{"compound": "Cs1 S2 Sc1", "space_group": "C2/c, #15", "method": "HSE06 hybrid DFT", "computed smallest direct band-gap energy Eg,dir [eV]": 3.79, "mass per unit volume [g/cc]": 2.69}
{"compound": "Ca1 H1 Ru1 Si1", "space_group": "P4/nmm, #129", "system": "(103)-oriented surface", "method": "r2SCAN+rVV10", "γ_surf [J/m2]": 1.31}
{"compound": "Br1 K1", "space_group": "Fm-3m, #225", "system": "on the lattice of KI", "method": "DFT (PBE)", "computed direct gap Eg,dir [eV]": 3.925, "experimental value": "unstrained Br1 K1 (Fm-3m): optical gap = 6.7 eV (lowest absorption peak)"}
{"compound": "K1 O12 P3 Sn2", "space_group": "R-3c, #167", "method": "r2SCAN meta-GGA", "V/N [A^3/atom]": 13.9, "experimental value": "K1 O12 P3 Sn2 (R-3): volume = 13.13 Å³/atom (296 K, diffraction)"}
{"compound": "Br1 F6 K2 Pb1", "space_group": "Fm-3m, #225", "method": "DFT (PBEsol)", "V/N [A^3/atom]": 21.8}
{"compound": "ordered Cd0.25Hg0.25Zn0.5S", "space_group": "Cm, #8", "method": "AM05", "harmonic mean of the directional hole effective masses [m0]": 0.300, "polycrystalline shear modulus in the Voigt-Reuss-Hill approximation [GPa]": 21.96, "Young's modulus E in the Hill approximation [GPa]": 59.15, "Poisson's ratio (Hill)": 0.346, "longitudinal acoustic velocity (polycrystalline average) [km s⁻¹]": 4.211}
{"compound": "cubic BaF2", "method": "DFT (PBE)", "V/N [A^3/atom]": 20.6, "experimental value": "volume = 19.86 Å³/atom (diffraction)"}
{"compound": "half-Heusler LaPtBi", "method": "DFT (PBE)", "mass per unit volume [g/cc]": 10.64, "energy above the lowest-energy combination of other phases [meV atom⁻¹]": -75, "cohesive energy of the solid [eV per atom]": 5.14, "DOS at the Fermi level [per eV per atom]": 0.01}
{"compound": "Lu3Hf3TaO13", "space_group": "R3", "method": "r2SCANh", "heat of formation [eV per atom]": -3.77}
{"compound": "ZnWO4·H2O", "space_group": "P-1, #2", "method": "DFT (PBEsol)", "mass per unit volume [g/cc]": 5.24}
{"compound": "H6 Y1 Zr1", "space_group": "Pm-3, #200", "method": "r2SCAN meta-GGA", "heat of formation [eV per atom]": -0.49}
{"compound": "Fe1 Ge1 O6 Os1", "space_group": "P312, #149", "method": "r2SCAN with spin-orbit coupling, self-consistent", "MCA constant K from self-consistent r2SCAN calculations [MJ/m³]": 20.95, "magnetocrystalline anisotropy energy (MAE) per magnetic atom from self-consistent r²SCAN calculations [meV]": 6.046}
{"compound": "I4 K2 Te1", "space_group": "P4/mmm, #123", "method": "HSE06 hybrid DFT", "computed energy band gap [eV]": 1.62}
{"compound": "LiCl", "space_group": "P42/mnm", "method": "r2SCAN meta-GGA", "magnetization M [μB/atom]": 0.00}
{"compound": "Al1 N1", "space_group": "F-43m, #216", "method": "SevenNet-0 (machine-learned potential)", "V/N [A^3/atom]": 10.6, "experimental value": "Al1 N1 (P63mc): volume = 10.43 Å³/atom (diffraction)"}
{"compound": "Br6 Cd2 Sr1", "space_group": "P-31m, #162", "method": "rev-vdW-DF2", "E_exf per unit area [meV/Å^2]": 10.7}
{"compound": "VFeSb", "space_group": "F-43m", "method": "DFT (PBEsol)", "Poisson's ratio (Hill)": 0.340, "longitudinal acoustic velocity (polycrystalline average) [km s⁻¹]": 5.709, "isotropic aggregate VS [km s⁻¹]": 2.811, "Debye temperature from elastic wave velocities [K]": 376.0}
{"compound": "−0.7%-strained heterostructure on GaN with the barrier sequence (AlN)_13(GaN)_1, a top contact of TiC and In incorporated in channel plane 4", "method": "PBE", "remark": "planes in order from the GaN", "sheet carrier density [10¹²/cm²]": 18.2, "mean height of the potential barrier [eV]": 2.33, "smallest buckling amplitude among the nitride planes [Å]": 0.59, "2DEG depth [Å]": 8.02, "subband energy separation [eV]": 1.05}
{"compound": "Rh6 Ta1 Ti1", "space_group": "Fm-3m, #225", "method": "DFT-LDA", "computed energy band gap [eV]": 0.00}
{"compound": "Tl3TiF6", "space_group": "Immm", "method": "r2SCAN+U", "mass per unit volume [g/cc]": 6.57, "energy above the lowest-energy combination of other phases [meV atom⁻¹]": 51}
{"compound": "Lu1 Ni1 Si2", "space_group": "Cmcm, #63", "method": "r2SCAN meta-GGA", "energy width of the hyperbolic regime [eV]": 0.00, "chroma C*": 4, "L* colour parameter": 75, "CIELAB a*": -3, "CIELAB yellow-blue coordinate b*": 2, "minimum plasma energy over polarizations [eV]": 4.02}
{"compound": "I3 Nb1 Te1", "space_group": "P2/c, #13", "method": "r2SCAN+D3", "mass per unit volume [g/cc]": 5.56, "energy above the lowest-energy combination of other phases [meV atom⁻¹]": -18}
{"compound": "Mg2 Pb1 Pd3 Zn2", "space_group": "P63/mmc, #194", "method": "r2SCAN meta-GGA", "mass per unit volume [g/cc]": 8.64, "cohesive energy of the solid [eV per atom]": 3.08, "DOS at the Fermi level [per eV per atom]": 0.34}
{"compound": "Cd2(PO4)(OH)", "space_group": "Cc", "method": "r2SCAN+rVV10", "V/N [A^3/atom]": 12.0}
{"compound": "2H-SiC", "space_group": "P63mc, #186", "system": "at 5 GPa", "method": "DFT (PBEsol)", "bulk elastic modulus [GPa]": 242, "experimental value": "SiC (β (3C), F-43m) at ambient pressure: bulk modulus = 211 GPa (298 K, from elastic constants)"}
{"compound": "UAl2", "space_group": "P63/mmc", "method": "r2SCAN meta-GGA", "mass per unit volume [g/cc]": 8.28, "cohesive energy of the solid [eV per atom]": 4.49, "DOS at the Fermi level [per eV per atom]": 0.57, "experimental value": "UAl2 (Fd-3m): density = 8.26 g/cm³"}
{"compound": "zinc-blende InP", "space_group": "F-43m", "system": "+2.4% uniaxial strain along [110]", "method": "PBEsol on HSE06 bands with spin–orbit coupling", "orientation-averaged electron mobility at 300 K [cm2/V·s]": 3826, "electron mobility μe in the loading direction at T = 300 K [cm2/V·s]": 3888, "mean electron mobility transverse to the applied stress at 300 K [cm2/V·s]": 3796, "directionally averaged hole mobility at 300 K [cm2/V·s]": 229.6, "μh along the stress axis at 300 K [cm2/V·s]": 159.6, "average μh normal to the stress axis at 300 K [cm2/V·s]": 264.6, "experimental value": "unstrained InP (F-43m): electron mobility = 5400 cm²/(V s) (300 K, handbook's upper value for pure samples), hole mobility = 150 cm²/(V s) (295 K)"}
{"compound": "Al2 As2 In1 P1", "space_group": "P3m1, #156", "method": "HSE06@PBE", "computed energy band gap [eV]": 1.58}
{"compound": "GaSe containing 10^17.6 Cd atoms/cm³, grown at 750 °C and anion richness 0.9 (0 = anion-poor, 1 = anion-rich)", "method": "r2SCAN", "log10 of the p-type carrier density in 1/cm³": 17.18, "log10(compensating charge concentration [cm^-3])": 13.46, "log₁₀ solid solubility (cm⁻³)": 17.65, "supersaturation Δμ [eV]": -0.0184}
{"compound": "Br1 Cl2 La2", "space_group": "P-3m1, #164", "method": "HSEsol", "maximum on-site magnetic moment [μ_B]": 0.29, "μ0M [T]": 0.00}
{"compound": "Cl5 Co1 Mo1", "space_group": "C2/m, #12", "system": "double counting: following, kelvin: 600", "method": "PBEsol+DMFT at 600 K, paramagnetic", "DMFT-calculated electronic gap of the paramagnet [eV]": 1.8, "largest long-time local moment (z component, paramagnetic DMFT) [μ_B]": 2.9, "largest instantaneous local magnetic moment along one axis from DMFT [μ_B]": 3.02}
{"compound": "c-BN", "system": "-2% biaxial strain in the (001) plane", "method": "DFT (PBEsol)", "computed direct gap Eg,dir [eV]": 8.845, "experimental value": "BN (hexagonal (h-BN), P63/mmc): smallest direct gap = 6.45 eV (film, doped, 300 K, photocurrent excitation spectroscopy)"}